| crystal | space group | case | theory | remark | result | experiment |
|---|---|---|---|---|---|---|
| MgCdSi2As4 | I-4 | C on As's site, in the growth that favours it most | r2SCAN with HSE06 band edges | - | defect formation energy at mid-gap 2.12 eV | - |
| CaSn2 | - | (10-10) film, about 12 Å thick, with Pb for the outermost Sn | HSE06 | doubtful: this k-mesh is coarse for a metal | work function φ 4.18 eV | - |
| AlB2-type MgB2 | P6/mmm | +3% uniaxial strain along [11-20] | r2SCAN | - | cell volume per atom 9.8 A^3/atom | unstrained MgB2 (P6/mmm): volume = 9.68 Å³/atom (diffraction) |
| melt-quenched amorphous silicon-nitrogen-oxygen (40 at.% Si, 40 at.% N and 20 at.% O) | - | Hf incorporated on the Si site (HfSi), mean over sites | HSE06 | this method missed its lab check in oxides; a learned potential made the glass | vertical trap level above the valence band edge for q = -1 → 0 2.51 eV; vertical CTL (-1 → 0) depth from the CBM 2.07 eV | - |
| Dy6CoTe2 | P-62m | - | r2SCAN | - | mean Co spin moment together with the spin it induces in its surroundings 2.09 Bohr magnetons | - |
| P-6m2 NbN(10-10) on Fddd Sc2Te3(001) | - | - | r2SCAN+rVV10 | this method failed a lab check: work of separation | interfacial work of separation 0.45 J/m² | - |
| strontium hafnate/barium titanate interface on a (001) SrHfO3 substrate | - | - | a dielectric-dependent hybrid with spin–orbit coupling | - | valence band offset (SrHfO3 relative to BaTiO3) -0.924 eV; theoretical band gap E_g of SrHfO3 6.437 eV; theoretical band gap E_g of BaTiO3 3.042 eV | - |
| Nb6Zn7 | R-3m | - | r2SCAN | - | pressure dependence ∂ν_i/∂P of the highest-frequency vibration 3.2 cm-1/GPa; mode Grüneisen parameter of the highest-frequency phonon 1.74; lowest mode Grüneisen constant from 50 cm-1 upwards 1.4; bulk modulus of elasticity 162 GPa | - |
| K6FeF12 | R-3 | - | r2SCAN+U | - | energy separation between the spin-up and spin-down valence-band maxima 0.83 eV | - |
| Rb2HgAsBr6(211) slab | Fm-3m | - | r2SCAN | - | work function φ 4.73 eV | - |
| tetragonal Ga2AsP(100) [zincblende (110)] covered by monoclinic PbTi3O7(100) | - | - | r2SCAN+rVV10 with HSE06 band edges | - | valence band offset (PbTi3O7 relative to Ga2AsP) -1.48 eV; conduction band offset (PbTi3O7 relative to Ga2AsP) 0.05 eV | - |
| La2Ni2ON3 | Fmmm | - | PBEsol+DMFT | - | highest long-lived on-site d-electron moment in the paramagnetic (PM) phase 0.082 Bohr magnetons; largest instantaneous d-electron local moment 1.024 Bohr magnetons; mass enhancement factor 1.134 | - |
| Ba2(H2PO3)2(C2O4) | C2/c | - | r2SCAN with spin–orbit coupling | - | spin splitting of the valence band 0.00 meV; valence-band spin-splitting coefficient α 0.00 eV Å; spin-orbit-induced spin splitting in the conduction band 0.00 meV; SOC-induced spin-splitting parameter α (conduction band) 0.00 eV Å | - |
| ringwoodite (magnesium orthosilicate) | - | - | r2SCAN | without LO-TO splitting | highest Γ-point phonon frequency 833 cm-1 | highest zone-centre phonon = 834 cm⁻¹ (Raman) |
| InZr3N5 | C2/m | - | r2SCAN | - | crystal density 6.28 g/cm3; energy relative to the most stable decomposition products 87 meV/atom; cohesive energy (E_coh) 6.16 eV/atom | - |
| Zr5AlSi2N | C2/c | spin-orbit: if heavy | r2SCAN | - | 300 K resistivity of 8-nm-wide square nanowires from r2SCAN, corrected for spin-orbit interaction where applicable 122.4 μΩ-cm | - |
| SrPt2AlSi | P4/nmm | - | r2SCAN | - | real part of the dielectric function at 633 nm -9.7; imaginary dielectric function ε_2(633 nm) 8.8 | - |
| KNiUSe3 | Cmcm | - | HSE06 | - | theoretical E_g (direct) 1.54 eV | - |
| RbB3H8 | Cmcm | - | HSE06 | - | theoretical E_g (direct) 7.14 eV; theoretical fundamental gap including spin–orbit effects 7.12 eV | - |
| MgPd3Ga2 | P-3m1 | - | r2SCAN | - | cell volume per atom 14.8 A^3/atom | - |
| Fm-3m ScAs(100) on P63/mmc Zr2InN(0001) | - | - | r2SCAN+rVV10 | - | interfacial work of separation 2.99 J/m²; shortest nearest-neighbour distance across the interface 2.77 Å; ΔΦ (ScAs relative to Zr2InN) -0.25 eV | - |
| Rb3Tl3CoF8 | R-3m | - | r2SCAN+U | - | total magnetic moment per atom 0.20 μB/atom | - |
| Ca(OH)Cl·4H2O | P-1 | - | r2SCAN+rVV10 | - | d_NN(O–H) 0.97 Å; d_NN(H–Cl) 2.13 Å; d_NN(Ca–O) 2.37 Å | - |
| CaLuAgS3 | C2/m | - | r2SCAN | - | b-axis electron effective mass 0.34 m0; effective mass of electrons along the crystallographic c axis 0.34 m0; m_e* (⊥ bc) 1.0 m0 | - |
| ordered AgGa0.5Al0.5Te2 | I-4 | - | r2SCAN with spin–orbit coupling | - | relaxation-time-normalized electrical conductivity of the undoped crystal parallel to the a axis at 600 K 9.2e-05 ×10¹⁸ per Ω m s; relaxation-time-normalized electrical conductivity of the undoped crystal parallel to the a axis at 900 K 0.0057 ×10¹⁸ per Ω m s; intrinsic electrical conductivity in the c direction divided by the relaxation time at 600 K 9.8e-05 ×10¹⁸ per Ω m s; intrinsic electrical conductivity in the c direction divided by the relaxation time at 900 K 0.0057 ×10¹⁸ per Ω m s | - |
| MgZrIrCo | F-43m | -1.5% biaxial strain in the (110) plane | HSE06 | - | minimum optical phonon frequency ω_min at the Γ point (imaginary modes negative) 187.4 cm-1 | - |
| Ca3LaSe4 | I4/mmm | - | r2SCAN+rVV10 | - | σ_abs/V for a small spherical nanoparticle in water at λ = 400–700 nm 2.7 μm²/μm³; σ_abs/V for a small spherical nanoparticle in water at λ = 700–1350 nm 22 μm²/μm³ | - |
| Sc3GaO6 | R-3 | vacancy on the Ga sublattice (VGa), site 3b at 0 0 0.5, in the growth that favours it most | r2SCAN with HSE06 band edges | - | charge-state +2 formation energy (E_F at the VB maximum) 4.23 eV; charge-state +1 formation energy (E_F at the VB maximum) 5.05 eV; charge-state 0 formation energy (E_F at the VB maximum) 6.49 eV; charge-state -2 formation energy (E_F at the VB maximum) 9.40 eV; charge-state -3 formation energy (E_F at the VB maximum) 11.28 eV | - |
| Li3IrPd4Cd4In4 | Fm-3m | - | r2SCAN+rVV10 | - | crystal density 9.51 g/cm3; energy relative to the most stable decomposition products 20 meV/atom; cohesive energy (E_coh) 3.32 eV/atom; DOS(E_F) 0.30 per eV per atom | - |
| magnesium nitride | R-3c | at 8 GPa | r2SCAN | - | cell volume per atom 11.2 A^3/atom | - |
| tantalum diselenide | R-3m | - | optB86b-vdW | - | cell volume per atom 22.3 A^3/atom | TaSe2 (P63/mmc): volume = 21.75 Å³/atom (diffraction) |
| CrFe2Ru | P4mm | - | PBEsol | not the ground state | crystal density 9.384 g/cm3; mean nearest-neighbour distance 2.436 Å; a 2.857 Å; c-axis length 5.739 Å; shortest Ru nearest-neighbor distance 2.505 Å | - |